Simulation summary

When Rh2 Ru3 V3 in Pmmm is calculated with r²SCAN, the formation energy per atom is -0.25 eV per atom.

When wurtzite BP is calculated with r²SCAN, the formation energy per atom is -0.47 eV per atom. In the lab, BP (F-43m) shows a formation enthalpy of -115.5 kJ/mol, or -0.5984 eV/atom (298 K, fluorine combustion calorimetry).

When K1 Li1 Pa2 S6 in R3 is calculated with r²SCAN+rVV10, the formation energy per atom is -1.68 eV per atom.

When Al1 Ge1 W1 in Fdd2 is calculated with r²SCAN, the formation energy per atom is -0.06 eV per atom.

We ran HSEsol on Al1 Br3 Cl6 Hg4 Tl2 in P-1 and found that its formation energy per atom is -0.95 eV per atom.

We ran LDA on MoPd3Zn2 in P4/mmm (remark: doubtful: it includes the strain energy of another functional's geometry) and found that its formation energy per atom is -0.44 eV per atom.

When Ga2 Ni15 Y2 in R-3m is calculated with r²SCAN, the formation energy per atom is -0.24 eV per atom.

When Li2 Se2 Sr1 in P-3m1 is calculated with r²SCAN+rVV10, the formation energy per atom is -1.81 eV per atom.

We ran r²SCAN on Ba6RhPtAg in P-31c and found that its formation energy per atom is -0.38 eV per atom.

When Cu1 Pa1 Se3 Tl1 in Cmcm is calculated with r²SCAN+rVV10, the formation energy per atom is -1.05 eV per atom.

We ran r²SCAN on Ir3 La2 Sb4 in Pnma and found that its formation energy per atom is -0.86 eV per atom.

We ran r²SCAN on Ga2 Se3 in C2/m (remark: doubtful: it includes the strain energy of another functional's geometry) and found that its formation energy per atom is -0.62 eV per atom. In experiments on Ga2 Se3 (phase not stated), the formation enthalpy is -406 kJ/mol.

When Mo1 V2 in I4/mmm is calculated with r²SCAN, the formation energy per atom is -0.09 eV per atom.

When La5In3S in P-1 is calculated with r²SCAN, the formation energy per atom is -0.99 eV per atom.

We ran r²SCAN on BaRhF6 in R-3 and found that its formation energy per atom is -2.69 eV per atom.

We ran r²SCAN+rVV10 on Cl1 F2 In1 in Imma and found that its formation energy per atom is -2.33 eV per atom.